Computed values

When C2 Co1 Pa1 (P4/nmm, No. 129) is calculated with r2SCAN, quasi-harmonic to first order, at constant pressure, with the electrons' part, if any, the C_P (r²SCAN, T = 300 K) is 80.0 J/(mol K). When TiIrSbO6 (P42nm) is calculated with r2SCAN, quasi-harmonic to first order, at constant pressure, with the electrons' part, if any, the C_P (r²SCAN, T = 300 K) is 163.8 J/(mol K). When Ir2 Ru1 (Immm, No. 71) is calculated with r2SCAN, quasi-harmonic to first order, at constant pressure, with the electrons' part, if any, the C_P (r²SCAN, T = 300 K) is 74.4 J/(mol K). We ran r2SCAN, quasi-harmonic to first order, at constant pressure, with the electrons' part, if any on Ni1 V8 (I4/mmm, No. 139) and found that its C_P (r²SCAN, T = 300 K) is 213.3 J/(mol K). When Pd3Cu13 (Amm2) is calculated with r2SCAN, quasi-harmonic to first order, at constant pressure, with the electrons' part, if any, the C_P (r²SCAN, T = 300 K) is 392 J/(mol K). Experimentally, CaAl4O7 (C2/c) has a heat capacity of 48 cal/(mol K) (298 K). We ran r2SCAN, quasi-harmonic to first order, at constant pressure, with the electrons' part, if any on grossite (CaAl₄O₇) and found that its C_P (r²SCAN, T = 300 K) is 199 J/(mol K). As measured, ZnS (F-43m) has a heat capacity of 45.8 J/(mol K) (sphalerite, 293 K). We ran r2SCAN, quasi-harmonic to first order, at constant pressure, with the electrons' part, if any on zinc-blende ZnS and found that its C_P (r²SCAN, T = 300 K) is 45.2 J/(mol K). When Cs2 Cu1 Te4 Tl1 V1 (P2₁2₁2₁, No. 19) is calculated with r2SCAN, quasi-harmonic to first order, at constant pressure, with the electrons' part, if any, the C_P (r²SCAN, T = 300 K) is 225.0 J/(mol K). We ran r2SCAN, quasi-harmonic to first order, at constant pressure, with the electrons' part, if any on Mn3Co8Si5 (Pm-3m) and found that its C_P (r²SCAN, T = 300 K) is 355 J/(mol K). We ran r2SCAN, quasi-harmonic to first order, at constant pressure, with the electrons' part, if any on Al2 Gd1 Ni1 (Cmcm, No. 63) and found that its C_P (r²SCAN, T = 300 K) is 93.2 J/(mol K). When Sc2TeSe (R3m) is calculated with r2SCAN, quasi-harmonic to first order, at constant pressure, with the electrons' part, if any, the C_P (r²SCAN, T = 300 K) is 97.2 J/(mol K). When monoclinic NbTe₂ (C2/m, No. 12) is calculated with r2SCAN+rVV10, quasi-harmonic to first order, at constant pressure, with the electrons' part, if any, the C_P (r²SCAN, T = 300 K) is 73.5 J/(mol K). We ran r2SCAN, quasi-harmonic to first order, at constant pressure, with the electrons' part, if any on B1 Cu2 In1 Se4 (I-4, No. 82) and found that its C_P (r²SCAN, T = 300 K) is 184.0 J/(mol K). When As3 Ga4 Sb1 (P-43m, No. 215) is calculated with r2SCAN, quasi-harmonic to first order, at constant pressure, with the electrons' part, if any, the C_P (r²SCAN, T = 300 K) is 188.0 J/(mol K). We ran r2SCAN, quasi-harmonic to first order, at constant pressure, with the electrons' part, if any on Ti5NbO12 (C2/m) and found that its C_P (r²SCAN, T = 300 K) is 356 J/(mol K). We ran r2SCAN, quasi-harmonic to first order, at constant pressure, with the electrons' part, if any on Co3 Mo4 Si5 (Amm2, No. 38) and found that its C_P (r²SCAN, T = 300 K) is 268 J/(mol K). When Hf3 O8 Sn1 (P1, No. 1) is calculated with r2SCAN, quasi-harmonic to first order, at constant pressure, with the electrons' part, if any, the C_P (r²SCAN, T = 300 K) is 228 J/(mol K). Measurements on Cr2 O4 Zn1 (Fd-3m) find a heat capacity of 128.6 J/(mol K) (powder, 298.15 K, DSC). When Cr2 O4 Zn1 (Fd-3m, No. 227) is calculated with r2SCAN, quasi-harmonic to first order, at constant pressure, with the electrons' part, if any, the C_P (r²SCAN, T = 300 K) is 128.1 J/(mol K). We ran r2SCAN, quasi-harmonic to first order, at constant pressure, with the electrons' part, if any on O4 Sb1 Sc1 (I-4m2, No. 119) and found that its C_P (r²SCAN, T = 300 K) is 109.8 J/(mol K). We ran r2SCAN, quasi-harmonic to first order, at constant pressure, with the electrons' part, if any on Ag1 Co4 Sc5 (P4/mmm, No. 123) and found that its C_P (r²SCAN, T = 300 K) is 239 J/(mol K). When NaBiSe2 (Fd-3m) is calculated with r2SCAN+rVV10, quasi-harmonic to first order, at constant pressure, with the electrons' part, if any, the C_P (r²SCAN, T = 300 K) is 100.0 J/(mol K). When B2 Ca1 Hf1 O6 (R-3, No. 148) is calculated with r2SCAN, quasi-harmonic to first order, at constant pressure, with the electrons' part, if any, the C_P (r²SCAN, T = 300 K) is 161 J/(mol K).